| formula | space group | system | functional | remark | result | observed |
|---|---|---|---|---|---|---|
| WC-type niobium nitride | - | biaxial ε∥ = -2%, (11-20) plane | PBEsol | doubtful | electron-phonon coupling strength λ 0.115; electron mean free path λ (300 K) 22.97 nm | unstrained NbN (Fm-3m): electron–phonon coupling constant = 0.906 (by McMillan's formula) |
| trigonal Cd(OCN)₂ | P-3m1 | - | rev-vdW-DF2 | - | net magnetic moment μ 0.00 Bohr magnetons per atom | - |
| tetragonal SrPbSb₂ | P4/mmm | - | PBEsol | - | calculated density 7.72 g/cm3; Fermi-level density of states 0.56 per eV per atom | - |
| MnF3 | P312 | element: Mn | PBEsol+U+V (U and V by linear response) | - | highest PBEsol+U+V on-site magnetic moment 4.26 μB | - |
| VRe2B | Cmcm | - | r2SCAN | - | calculated density 14.99 g/cm3; energy relative to the most stable decomposition products 45 meV per atom; cohesive energy per atom 6.90 eV/atom; Fermi-level density of states 0.31 per eV per atom | - |
| PO2 | Fdd2 | - | HSE06 | - | theoretical band gap 4.75 eV | - |
| rhombohedral ScSbO₃ | R-3 | - | r2SCAN | - | formation energy -2.60 eV/atom | - |
| rhombohedral Rb₄Nb₃SbO₁₂ | R-3m | - | r2SCAN | - | formation energy -2.43 eV/atom | - |
| double perovskite BYNO | - | - | HSE06 | - | theoretical direct band gap 4.50 eV | band gap = 3.8 eV (powder, diffuse reflectance) |
| LiNi2Si | Fm-3m | - | WC | - | near-Fermi-level density of states (DOS, window half-width ≈ 0.2 eV) 0.574 states/eV per atom; average vF 5.196 10⁵ m/s | - |
| tetragonal CuSi₂BN₄ | I-42m | - | r2SCAN | - | volume per atom 8.5 Å3/atom | - |
| orthorhombic Rb₂LiVS₄ | Fddd | - | HSE06 | - | theoretical direct band gap 2.58 eV | - |
| tetragonal Cu₂InAlTe₄ | I-4 | - | r2SCAN | doubtful: it includes the strain energy of another functional's geometry | formation energy -0.40 eV/atom | - |
| cubic NaWO₃ | - | - | r2SCAN | - | calculated density 7.27 g/cm3; energy relative to the most stable decomposition products 4 meV per atom; cohesive energy per atom 5.80 eV/atom; Fermi-level density of states 0.19 per eV per atom | - |
| tetragonal CaPt₃As | P4/nmm | - | anisotropic Eliashberg theory in r2SCAN | - | anisotropic Migdal–Eliashberg critical temperature Tc calculated with r²SCAN 5.6 K | - |
| Tl3SnCl5 | C2/m | - | r2SCAN+rVV10 | - | calculated density 5.86 g/cm3; energy relative to the most stable decomposition products 41 meV per atom; cohesive energy per atom 3.08 eV/atom | - |